We ran r2SCAN+U on MgFeAs2O7 in P21/c and found that its largest local spin moment inside an integration sphere is 3.37 μB and its ΔE (lowest non-altermagnetic order minus lowest altermagnetic order) is -0.8 meV per magnetic atom.
When Y5Fe2S2 in Cmcm is calculated with r2SCAN, the largest local spin moment inside an integration sphere is 2.38 μB.
When Sr3Fe2CmO8 in Amm2 is calculated with r2SCAN+U, the largest local spin moment inside an integration sphere is 6.31 μB.
We ran r2SCAN on Mn3Ru in No. 71 and found that its largest local spin moment inside an integration sphere is 3.68 μB.
We ran r2SCAN+U on Ba2GaUO6 in No. 225 and found that its largest local spin moment inside an integration sphere is 0.89 μB.
We ran r2SCAN on MnPd6Ga2 in No. 12 and found that its largest local spin moment inside an integration sphere is 4.04 μB.
We ran r2SCAN on TlYbS2 in No. 166 and found that its largest local spin moment inside an integration sphere is 0.71 μB.
We ran r2SCAN on Ti3MoCo2 in No. 123 and found that its largest local spin moment inside an integration sphere is 1.30 μB.
When U2Mn3Si5 in P4/mnc is calculated with r2SCAN, the largest local spin moment inside an integration sphere is 2.18 μB, the mean spin splitting ⟨ΔEs⟩ of the filled bands (topmost 1 eV) is 0.015 eV, the splitting between spin-up and spin-down bands averaged over the bottom 1 eV of empty states is 0.023 eV, the maximum spin polarisation of the current is 39 % and the ΔE (lowest non-altermagnetic order minus lowest altermagnetic order) is 0.5 meV per magnetic atom.
When YFeAl4 in Pmma is calculated with r2SCAN, the largest local spin moment inside an integration sphere is 1.35 μB.
We ran r2SCAN on Ca2FeB10 in No. 55 and found that its largest local spin moment inside an integration sphere is 1.92 μB and its ΔE (lowest non-altermagnetic order minus lowest altermagnetic order) is -23 meV per magnetic atom.
When MnCuAs (Pnma) is measured, the ordered moment is 4.3 μB (for Mn, give or take 0.2, at 6 K, by neutron diffraction, on a single crystal of Cu₀.₉₈Mn₀.₉₆As). When copper manganese arsenide in No. 62 is calculated with r2SCAN, the largest local spin moment inside an integration sphere is 4.03 μB and the ΔE (lowest non-altermagnetic order minus lowest altermagnetic order) is -45 meV per magnetic atom.
When La2Fe2Al in No. 65 is calculated with r2SCAN, the largest local spin moment inside an integration sphere is 2.55 μB.
We ran r2SCAN on Sc2CrMn3 in C2 and found that its largest local spin moment inside an integration sphere is 3.58 μB.
We ran r2SCAN on RbCr3S3 in No. 176 and found that its largest local spin moment inside an integration sphere is 3.06 μB.
We ran r2SCAN+rVV10 on Rb3LiNp3S8 in No. 166 and found that its largest local spin moment inside an integration sphere is 2.92 μB.